Experimental results

| compound | conventional cell volume, experimental |
|---|---|
| Cs4SiTe4 (P-43n, Z = 8, 293 K, diffraction) | 3430 Å³, or 47.64 Å³ per atom |